Calculated properties

CuCdBS3 in P21 by HSEsol => total magnetic moment per atom 0.00 Bohr magnetons per atom
RhBe in Pm-3m by r²SCAN with the coupling to phonons => electronic specific heat coefficient γ calculated with r2SCAN 4.03 mJ/(mol K²)
niccolite (NiAs), -1.5% uniaxial strain along [0001] by DFT-PBEsol => density of electronic states g(E) within roughly 0.2 eV on either side of the Fermi level 0.575 states/eV per atom, average Fermi velocity 5.597 10⁵ m/s, isotropically averaged Drude plasma energy 6.561 eV, unscreened plasma energy in the basal plane 6.579 eV, Drude plasma energy ħω_p along the c axis 6.527 eV, ρ0λ averaged over transport directions 7.887 10⁻¹⁶ Ω m²
VOF in No. 65 by DFT-HSE06 => calculated bandgap 1.26 eV
Ca3SnO in R-3m by DFT-HSE06 => volume per atom 23.0 Å3/atom [observed: Ca3SnO (Pm-3m): volume = 22.59 Å³/atom (diffraction)]
CdSnGeS4 in No. 82 by r²SCAN+rVV10 => ΔHf -0.48 eV per atom
NbP3O10 in P-1 by DFT-r2SCAN => static dielectric constant κ 6.0
Pt3CrO8 in No. 10 by DFT-r2SCAN => ΔHf -1.01 eV per atom